GeO6Si2 (C2, no. 5)
functional: HSE06@PBE
theoretical band gap: 6.49 eV

Ra2BaBr6 (I4/mmm)
functional: HSE
theoretical band gap: 5.57 eV

K3Sb7 (P63mc, no. 186)
functional: HSE
theoretical band gap: 1.84 eV

FeO8Ru2Sc (P2/c, no. 13)
functional: r²SCAN+U
theoretical band gap: 1.02 eV

rock-salt CaSe (Fm-3m, no. 225), +3% uniaxial strain along [001]
functional: GW (G0W0@PBE)
theoretical band gap: 3.64 eV
observed: unstrained CaSe (NaCl type, Fm-3m): band gap = 3.85 eV (single crystal, 2 K, indirect, X conduction band to Γ valence band)

alpha-alane (AlH3), -0.75% biaxial strain in the (0001) plane
functional: GW (G0W0@PBE)
theoretical band gap: 4.52 eV
observed: unstrained AlH3 (R-3c): optical gap = 3.72 eV (powder, UV-vis diffuse reflectance absorption edge)

LuN5Sc4 (I4/m, no. 87)
functional: HSE03
theoretical band gap: 0.66 eV

antifluorite Mg2Ge (Fm-3m)
functional: HSE
theoretical band gap: 0.51 eV
observed: band gap = 0.57 eV (CaF2 type, indirect, optical)

CdInGaTe4 (I-4)
functional: HSE
theoretical band gap: 1.83 eV

LiBaCuS2 (I-4m2)
functional: HSE
theoretical band gap: 1.75 eV

BaKO6OsTi (P4/nmm, no. 129)
functional: r²SCAN+U
theoretical band gap: 0.08 eV

HfO7Ta2 (P21, no. 4), no spin
functional: HSE
theoretical band gap: 5.04 eV

S2Sr (I4/mcm, no. 140), start: r²SCAN
functional: GW (G0W0@r²SCAN)
theoretical band gap: 3.13 eV
observed: S2Sr (C2/c): band gap = 2.47 eV (nanostructure, diffuse reflectance)

rhombohedral BiFeO3
functional: HSE06+D3
theoretical band gap: 3.44 eV

Bi2Te (P-3m1, no. 164)
functional: r²SCAN+rVV10
theoretical band gap: 0.00 eV

ordered Si0.5Ge2.5N4 (Pm, no. 6), +1.5% biaxial strain in the (010) plane, other dimensions held
functional: HSE06@PBE
theoretical band gap: 3.61 eV